First-principles data

With EAM (force field), we obtain for θ-Al2Cu [I4/mcm] (at 3 GPa) a volume of 14.4 Å³/atom. In the lab, Al2Cu (I4/mcm) at ambient pressure shows a volume of 14.96 Å³/atom (diffraction).
Calculations on V<sub>2</sub>AlC MAX phase [No. 194] with DFT (PBE) yield a volume of 12.0 Å³/atom.
Calculations on CrNbN<sub>2</sub> [No. 187] with DFT (PBE) yield a volume of 9.8 Å³/atom.
Calculations on KLi<sub>3</sub>I<sub>4</sub> [No. 221] with PET-OMAD-S (machine-learned potential) yield a volume of 31.3 Å³/atom.
With CHGNet 0.3.0 (machine-learned potential), we obtain for tetragonal CsO<sub>2</sub> (+3% (110) biaxial strain) a volume of 26.7 Å³/atom. Experiment gives unstrained CsO2 (I4/mmm) a volume of 24.55 Å³/atom (diffraction).
With SevenNet-0 (machine-learned potential), we obtain for MgCd2ZnS4 [R3m] a volume of 23.8 Å³/atom.
With MACE-MPA-0+D3(BJ) (machine-learned potential), we obtain for Ta<sub>2</sub>O<sub>5</sub> [No. 8] (uniaxially strained by +4.5% along [001]) a volume of 13.3 Å³/atom. Measurements on unstrained Ta2O5 (Pmmm) find a volume of 12.73 Å³/atom (diffraction).
With DFT (PBE), we obtain for zinc-blende GaP [No. 216] (+0.8% (001) biaxial strain) a volume of 21.4 Å³/atom. As measured, unstrained GaP (F-43m) has a volume of 20.24 Å³/atom (diffraction).